1. GaNa₃K₂Br₆ [C2/m, No. 12]: r²SCAN+SOC electronic band gap at the r2SCAN+SOC level 3.75 eV
2. Na4Ga3Ge3O12Br [P-43n], at 300 K: DFT-r2SCAN cutoff frequency for 50% of the phonon heat transport 34 cm-1, cutoff frequency for 90% of the phonon heat transport 100 cm-1
3. Pd₃V [P6₃/mmc, No. 194]: DFT-r2SCAN (remark: metallic, and in good metals electrons carry most of the heat) ratio of bulk to shear moduli (K/G) 3.04, longitudinal sound velocity 5.03 km/s, transverse wave speed c_T 2.41 km/s, average elastic wave velocity v_m 2.71 km/s, θ_D 330 K, minimal lattice thermal conductivity (k_min) 0.92 W/(m·K) [observed: Pd3V (I4/mmm): longitudinal speed of sound = 5.137 km/s (polycrystal, ultrasonic), transverse speed of sound = 2.664 km/s (polycrystal, ultrasonic)]
4. TiTeO₄ [Pnna, No. 52]: r²SCANh enthalpy of formation -2.1 eV per atom
5. Al₀.₅₆₂₅Ga₀.₄₃₇₅As₀.₀₆₂₅Sb₀.₉₃₇₅/In₀.₄₃₇₅Ga₀.₅₆₂₅As₀.₃₇₅Sb₀.₆₂₅, pseudomorphic on GaSb(001): HSE06+SOC conduction band discontinuity ΔE_c (positive if higher in In₀.₄₃₇₅Ga₀.₅₆₂₅As₀.₃₇₅Sb₀.₆₂₅) -0.852 eV, valence band discontinuity ΔE_v (positive if higher in Al₀.₅₆₂₅Ga₀.₄₃₇₅As₀.₀₆₂₅Sb₀.₉₃₇₅) -0.132 eV, computed E_g(Al₀.₅₆₂₅Ga₀.₄₃₇₅As₀.₀₆₂₅Sb₀.₉₃₇₅) 1.264 eV, computed E_g(In₀.₄₃₇₅Ga₀.₅₆₂₅As₀.₃₇₅Sb₀.₆₂₅) 0.280 eV
6. CrZrSi₂ [Immm, No. 71]: DFT-r2SCAN mean net atomic charge of Zr from Bader analysis 1.48 e, mean net atomic charge of Cr from Bader analysis 0.31 e, mean net atomic charge of Si from Bader analysis -0.90 e
7. HfSiO₄ [I4₁/amd, No. 141], (N_O–Ti_Hf) defect complex: PBE0 E(3+/2+) - E_VBM 1.56 eV, E(2+/+) - E_VBM 1.71 eV, E(+/0) - E_VBM 2.22 eV, E(0/−) - E_VBM 2.61 eV, E(−/2−) - E_VBM 5.24 eV, E(2−/3−) - E_VBM 7.49 eV
8. Al₂GaIr₂NiTi₃ [Amm2, No. 38]: DFT-r2SCAN bulk modulus B_0 186 GPa
9. Ba2TiO3F [P4/nmm]: r²SCAN+U energy above hull (E_hull) 38 meV/atom, ρ 5.71 g/cc
10. Co₈Mn [I4/mmm, No. 139], Si in dilute solid solution: DFT-r2SCAN E_sol(Si) -0.89 eV, enthalpy of dissolution per Si atom at saturation 0.62 eV, Si impurity relaxation volume Ω_rel -3.2 Å^3
11. HfO2 [Pa-3], on the lattice of RuO2: DFT-PBEsol min. optical phonon freq. at Γ (imag. as negative) -245.5 cm-1
12. Cs5N2I4 [P2/m]: r²SCAN+rVV10 shifted to the HSE06 gap refractive index extrapolated to infinite wavelength 1.75, high-frequency dielectric constant 3.08, real refractive index (589 nm) 1.81, Δn(λ → ∞) 0.071
13. In4Se3 [Pnnm]: r²SCAN+rVV10 ρ 5.96 g/cc, energy above the convex hull of competing phases 9 meV/atom, cohesive energy E_c 3.22 eV per atom
14. Na₃Sb₃O₁₄As₂ [P2₁/c, No. 14]: DFT-r2SCAN mean Bader basin volume V_Bader of Na 8.9 Å^3, mean Bader basin volume V_Bader of Sb 8.8 Å^3, mean Bader basin volume V_Bader of As 7.8 Å^3, mean Bader basin volume V_Bader of O 15.2 Å^3
15. CaZrS₃O₁₂ [R3c, No. 161], Hᵢ defect: r²SCAN with HSE06 band edges E(+/−) - E_VBM 4.09 eV, E_CBM - E(+/−) 1.82 eV
16. Ga2AlPAs2 [P3m1], neutral Ga vacancy (site 1 of 4), 48-atom cell: PBEsol+SOC (remark: doubtful) net spin magnetic moment per cell 0.976 μ_B
17. MnMoWV [F-43m, No. 216], Nb_V defect, 1/8 substitution: DFT-r2SCAN energy of substitution 0.3 eV
18. HfTi3Al2 [P-3m1]: DFT-r2SCAN total DOS at the Fermi energy calculated with SOC 0.94 per eV per atom, spin-orbit-corrected cohesive energy E_coh 4.86 eV per atom
19. Al₂In₄N₃As₃ [P3m1, No. 156], at 1.5 gigapascals: DFT-r2SCAN relative volume change -1.686 %
20. β-NiC₂O₄: DFT-HSE06 computed E_g (direct) 5.18 eV
21. In₂K₃As₃ [Cmce, No. 64]: r²SCAN+SOC valence-band spin splitting Δ_v 0.00 meV, VB spin-splitting coefficient α 0.00 eV Å, SOC-induced conduction-band spin splitting 0.00 meV, conduction band spin splitting parameter α_c 0.00 eV Å
22. GeSi₁₁C₁₂ [P31m, No. 157], B_C defect: the study of a defect in DD-RSH-CAM (with r²SCAN+rVV10's lattice and size correction) E_C − E_D (DD-RSH-CAM) 3.00 eV, DD-RSH-CAM acceptor ionisation energy of the defect, measured from the valence band edge 0.69 eV, DD-RSH-CAM depth of the defect's deepest level from the nearer band edge 0.69 eV
23. Ni₂SiO₄ [Fd-3m, No. 227]: DFT-PBEsol spin magnetic moment of Ni 1.53 μ_B [observed: Ni2SiO4 (Pnma): ordered moment = 2.08 μB (for Ni, 2 K, neutron powder diffraction)]
24. Ga₅Cu₂Ba [Immm, No. 71]: DFT-r2SCAN bulk modulus B_0 67 GPa